First-principles data

Formula	Symmetry	System	Theory	Result	experiment
Al3N2As	P3m1	on the lattice of Al3N2P	r2SCAN meta-GGA	mean nearest-neighbor separation 1.958 Å; average As-site bond length (4 nearest neighbors) 2.304 Å	-
orthorhombic YAlS3	#62	negative charge carriers (e⁻)	r2SCAN + SOC	Seebeck coefficient S at room temperature and doping concentration 1e+18 cm⁻³ -602 μV K⁻¹; Seebeck coefficient S at room temperature and doping concentration 1e+19 cm⁻³ -405 μV K⁻¹; Seebeck coefficient S at room temperature and doping concentration 1e+20 cm⁻³ -217 μV K⁻¹; Seebeck coefficient S at room temperature and doping concentration 1e+21 cm⁻³ -83 μV K⁻¹	-
monoclinic CoIr	#12	-	r2SCAN meta-GGA	stiffness coefficient c44 121 GPa; stiffness coefficient c55 153 GPa; stiffness coefficient c66 122 GPa; stiffness coefficient c15 36.6 GPa; stiffness coefficient c25 -7.2 GPa; stiffness coefficient c35 14.7 GPa	-
orthorhombic Y4Co3Ga	#25	-	r2SCAN meta-GGA	spontaneous magnetization 0.036 T; electron spin polarisation at εF -47 %	-
tetragonal ZnBeGe2N4	#82	-	Boltzmann equation in r2SCAN	coherence fraction κC/(κP + κC) at room temperature from r2SCAN BTE calculations 0.20 %; ratio of κL in the most conductive direction to that in the least conductive at room temperature (Boltzmann transport, r²SCAN) 1.22; worst-direction phonon thermal conductivity kph at room temperature (Boltzmann transport, r2SCAN) 47.35 W/m·K; mean phonon Γ/ω at room temperature (r2SCAN BTE) 0.34 %; direction-averaged lattice contribution to the thermal conductivity at room temperature from Boltzmann transport theory at the r2SCAN level 50.80 W/m·K; r2SCAN orientationally averaged lattice thermal conductivity κ_lat for 20 nm grains at room temperature 7.4 W/m·K	-
monoclinic K2SnSeS	#11	-	r2SCAN+rVV10	absolute value of the nuclear quadrupole coupling constant of sulfur 17.3 MHz; position of the highest-frequency peak in the sulfur NQR spectrum 8.70 MHz	-
monoclinic Ba2Ag5AmS6	#12	-	HSE06 hybrid DFT	theoretical lowest direct bandgap 1.58 eV	-
Al2Se3	Pna21	-	r2SCAN meta-GGA	cell volume per atom 22.0 Å³/atom	Al2Se3 (Cc): volume = 24.63 Å³/atom (diffraction)
tetragonal Ba2RhPd3In4	#115	-	r2SCAN meta-GGA	closest Pd–In contact distance 2.69 Å; closest Rh–In contact distance 2.69 Å; closest Ba–Rh contact distance 3.49 Å	-
trigonal LiCdMoF6	#163	-	r2SCAN+U	spontaneous magnetization 0.30 T	-
monoclinic ZnAu2Cl8	#15	-	r2SCAN+rVV10	closest Au–Cl contact distance 2.28 Å; closest Zn–Cl contact distance 2.45 Å	-
hexagonal Nb2GaB	#194	-	r2SCAN meta-GGA	mean Bader effective charge QB of Nb 1.17 e; mean Bader effective charge QB of Ga -0.70 e; mean Bader effective charge QB of B -1.64 e	-
tetragonal Li8N2Te	#109	-	r2SCAN meta-GGA	stiffness coefficient c11 107 GPa; stiffness coefficient c12 24.0 GPa; stiffness coefficient c13 21.8 GPa; stiffness coefficient c33 102 GPa; stiffness coefficient c44 37.0 GPa; stiffness coefficient c66 41.5 GPa	-
cubic Y2MgTe4	#227	-	r2SCAN+rVV10	mean Y on-site force constant 103 N/m; mean Mg on-site force constant 70 N/m; mean Te on-site force constant 85 N/m	-
tetragonal YMg4Rh2	#136	-	r2SCAN meta-GGA	ρλ product along the least favorable axis 17.3 ×10⁻¹⁶ Ω m²	-
trigonal Ba3MgRe2O9	#164	-	HSE06 hybrid DFT	theoretical lowest direct bandgap 1.21 eV	-
BaPd(NO2)4·H2O	P21/c	-	r2SCAN meta-GGA	cell volume per atom 12.9 Å³/atom	-
HfxZr1−xSiO4 (x = 0.625)	#141	randomly substituted solid solution	r2SCAN meta-GGA	ΔH_mix 0.2 meV atom⁻¹; solid-solution interaction parameter W 0.005 eV per shared site; D_calc 6.07 g/cm^3; volume expansion relative to Vegard's rule 0.0 %	-
trigonal SnGeSi6	#156	-	PET-MAD-S 1.6 (machine-learned potential)	minimum optical phonon frequency ω_min at the Γ point (imaginary modes negative) 56.50 cm⁻¹	-
trigonal TlErGeBr6	#149	-	r2SCAN+rVV10	E_f -1.33 eV per atom	-
NbMn4P2	P42/mnm	(100) surface, 6.7 Å film	r2SCAN meta-GGA	net magnetic moment μ 2.08 Bohr magnetons per atom	-
Zr2TiSiO8	Imm2	-	MACE-MPA-0 (machine-learned potential)	E_f -3.13 eV per atom	-
LiCa2NiN2	P42/mnm	double counting: following, bands: r2scan, kelvin: 600	r2SCAN+DMFT at 600 K	relative DMFT spectral weight of the magnetic ions at the poorer gap edge (taken as 0 for no gap or a gap set by a wide band) 43 %	-
rhombohedral Ta2Ru3Sn2	#160	-	r2SCAN meta-GGA	no 5.020; refractive index for light polarized along the c axis 4.864	-
zinc-blende GaAs	-	nearest-neighbor Be_Ga–Si_As pair	r2SCAN meta-GGA	(−/2−) thermodynamic transition level above the valence band edge 0.32 eV	-
rhombohedral Pd3Pb2Se2	#166	(10-11) slab, terminated by half a plane of PdPb over Se	r2SCAN meta-GGA	E_surf 0.66 J/m^2	-
rhombohedral CsZn2CrI8	#148	-	r2SCAN+U+rVV10	net magnetic moment μ 0.25 Bohr magnetons per atom	-
Y2GaGe6	C2/m	no spin	r2SCAN meta-GGA	theoretical band gap 0.00 eV	-
trigonal Cd3Sn3Se5Te	#156	-	TASK	theoretical minimum direct energy gap 1.600 eV	-
tetragonal Mg7NiO8	#123	(0 0 1) slab, terminated by MgNiO2 over Mg2O2, from the bulk band edges	r2SCAN+U	VBM depth below vacuum 5.41 eV	-
hexagonal Mg7Ga	#187	-	r2SCAN meta-GGA	theoretical band gap 0.00 eV	-
Rb3CaMg2F9	P-3m1	-	r2SCAN meta-GGA	E above hull 3 meV atom⁻¹; E_coh per atom 4.65 eV per atom; D_calc 3.92 g/cm^3	-